Simulation summary

crystal; space group; case; functional; volume per atom [Å³ per atom]; observed
Sr2NH; No. 166; ε_[11-20] = -1.2%, uniaxial; PBE+D4; 19.4; -
CaF2; No. 225; -; DFT (PBE); 14.0; volume 13.58 Å³/atom (diffraction)
NaCuS; No. 194; -; r²SCAN+rVV10; 17.3; -
Cu3Au-type Pt3Sn; -; at 2 GPa; DFT (PBE); 16.7; Pt3Sn (Pm-3m) at ambient pressure: volume 16.00 Å³/atom (diffraction)
LuCo2B2; No. 139; -; DFT (r2SCAN); 11.0; -
InGaS3; No. 40; -; r²SCAN+rVV10; 23.4; -
ScAg2Al; Fm-3m; -; DFT (LDA); 16.7; volume 17.68 Å³/atom (diffraction)
HfV2; No. 141; NSP calculation; DFT (r2SCAN); 16.2; HfV2 (Fd-3m): volume 16.87 Å³/atom (diffraction)
Co2ZrSi2; No. 139; at 10 GPa; DFT (PBEsol); 12.6; -
ThCr2Si2-type SrPd2Sb2; -; -; DFT (r2SCAN); 23.8; -
PdAu3; No. 139; -; DFT (PBEsol); 16.3; -
ThIrAs; No. 216; -; DFT (PBE); 23.7; -